First-principles data

Task: estimate the PBEsol result for Pb2MgSnS4 in R-3m.
Answer: softest optical mode frequency at q = 0 (negative if unstable) 41.27 cm-1

Task: estimate the r²SCAN result for Rb2PaNpO6 in P4/mmm.
Answer: atomic volume 16 Å^3/atom

Q: What does HSE12s give for a (110)-oriented RuPt5Pd4 surface in P4/mmm (7.7 Å film)?
A: The calculated band-gap energy is 0.0 eV.

Task: estimate the r²SCAN result for HgBi2F8 in C2/m.
Answer: ΔHf -2.3 eV per atom

Q: What does r2SCAN+rVV10 give for BaPdCl4 in Pbcn?
A: The atomic volume is 27 Å^3/atom.
Measurements on it find a volume of 27.02 Å³/atom (diffraction).

Task: estimate the HSE06 result for ordered BaSe0.25Te0.75 in Cmmm.
Answer: softest optical mode frequency at q = 0 (negative if unstable) 44.48 cm-1

Task: estimate the r2SCAN+rVV10 result for BaMnSbF in P4/nmm.
Answer: elongation of the equilibrium morphology 1, ECS flatness 1.11, surface area fraction of the dominant form on the equilibrium crystal shape 40 %, weighted surface energy of the Wulff shape 0.81 J/m2, formation energy E_f of 5 nm NPs -1.946 eV per atom and sphericity of the equilibrium crystal shape 0.94

Task: estimate the r²SCAN result for Sr3ZrSi2O9 in P21/c.
Answer: Vzz(Zr) 10.3 ×10²¹ V/m², EFG asymmetry parameter η at the Zr site 0.74, Zr quadrupolar coupling magnitude 44.0 MHz and highest-frequency Zr NQR line 12.2 MHz